{"compound": "In4AuRhSr2", "space_group": "No. 38", "method": "r2SCAN", "Drude plasma energy ħΩ_p [eV]": 3.85, "Fermi velocity vF (rms) [×10⁵ m/s]": 5.80, "ρ·λ [×10⁻¹⁶ Ω m²]": 20.7, "lowest plasma frequency ωp [eV]": 3.20, "ωp,max [eV]": 4.18, "ρλ product along the best axis [×10⁻¹⁶ Ω m²]": 17.9}
{"compound": "YPdAs2", "space_group": "I4/mmm", "method": "r2SCAN", "Drude plasma energy ħΩ_p [eV]": 4.03, "Fermi velocity vF (rms) [×10⁵ m/s]": 4.50, "ρ·λ [×10⁻¹⁶ Ω m²]": 15.4, "lowest plasma frequency ωp [eV]": 2.60, "ωp,max [eV]": 4.58, "ρλ product along the best axis [×10⁻¹⁶ Ω m²]": 12.6}
{"compound": "Fe2BaAs2", "space_group": "No. 139", "experiment": "plasma energy 1.58 eV (in the basal plane, at 300 K, from a Drude-Lorentz fit of reflectivity, on a single crystal)", "method": "r2SCAN", "Drude plasma energy ħΩ_p [eV]": 0.81, "Fermi velocity vF (rms) [×10⁵ m/s]": 2.48, "ρ·λ [×10⁻¹⁶ Ω m²]": 202, "lowest plasma frequency ωp [eV]": 0.80, "ωp,max [eV]": 0.82, "ρλ product along the best axis [×10⁻¹⁶ Ω m²]": 182}
{"compound": "Hf3TaZn2", "space_group": "P4/mmm", "method": "r2SCAN", "Drude plasma energy ħΩ_p [eV]": 4.14, "Fermi velocity vF (rms) [×10⁵ m/s]": 4.13, "ρ·λ [×10⁻¹⁶ Ω m²]": 12.5, "lowest plasma frequency ωp [eV]": 1.64, "ωp,max [eV]": 4.94, "ρλ product along the best axis [×10⁻¹⁶ Ω m²]": 8.98}